Simulation summary

rocksalt HRb in Fm-3m, cubic; r²SCAN+rVV10; rigidity modulus: 9.0 GPa; Young's modulus E: 21.8 GPa; Poisson's ratio ν: 0.22; ρ: 2.73 g/cc; bulk modulus under hydrostatic loading: 12.8 GPa; universal anisotropy: 0.64 [experiment: density 2.6 g/cm³ (cubic, 298 K), bulk modulus 10 GPa (powder, high-pressure X-ray diffraction)]
Li12MnO7 in C2, monoclinic; r²SCAN+U; rigidity modulus: 63 GPa; Young's modulus E: 151 GPa
Al2La3Rh4 in C2/m, monoclinic; r2SCAN; rigidity modulus: 18.1 GPa; Young's modulus E: 51.2 GPa; Poisson's ratio ν: 0.41; ρ: 7.66 g/cc; bulk modulus under hydrostatic loading: 96.2 GPa; universal anisotropy: 1.5
Ge2Sr3Zn2 in C2/m, monoclinic; r2SCAN; rigidity modulus: 23.2 GPa; Young's modulus E: 58.2 GPa; Poisson's ratio ν: 0.25; ρ: 4.69 g/cc; bulk modulus under hydrostatic loading: 38.0 GPa; universal anisotropy: 0.55
Ge2Mg6Sr in P4/mmm, tetragonal; r2SCAN; rigidity modulus: 32.7 GPa; Young's modulus E: 78.9 GPa; Poisson's ratio ν: 0.21; ρ: 3.02 g/cc; bulk modulus under hydrostatic loading: 45.1 GPa; universal anisotropy: 0.06
C9H6Cu3O9 in P21/m; r²SCAN+rVV10; rigidity modulus: 21.8 GPa; Young's modulus E: 55.3 GPa; Poisson's ratio ν: 0.27; ρ: 2.80 g/cc; bulk modulus under hydrostatic loading: 27.4 GPa; universal anisotropy: 12
Al6CoSi2 in P-62m, hexagonal; r2SCAN; rigidity modulus: 68.1 GPa; Young's modulus E: 168 GPa; Poisson's ratio ν: 0.23; ρ: 3.38 g/cc; bulk modulus under hydrostatic loading: 103 GPa; universal anisotropy: 0.10
Ba2RuZn4 in I4/mmm; r2SCAN; rigidity modulus: 12.0 GPa; Young's modulus E: 32.4 GPa; Poisson's ratio ν: 0.36; ρ: 5.23 g/cc; bulk modulus under hydrostatic loading: 36.5 GPa; universal anisotropy: 3.0
ordered Mg0.5Zn0.5Sc3Ti4N8 in Pmm2, orthorhombic; r2SCAN; rigidity modulus: 179 GPa; Young's modulus E: 433 GPa
C24H36F3NO2 in P1; r²SCAN+rVV10; rigidity modulus: 4.7 GPa; Young's modulus E: 12.3 GPa; Poisson's ratio ν: 0.31; ρ: 1.32 g/cc; bulk modulus under hydrostatic loading: 10.9 GPa; universal anisotropy: 1.6
Fe5Mn5Si6 in Amm2, orthorhombic; r2SCAN; rigidity modulus: 81 GPa
cubic perovskite NdAlO3 in Pm-3m; r2SCAN; rigidity modulus: 156 GPa; Young's modulus E: 378 GPa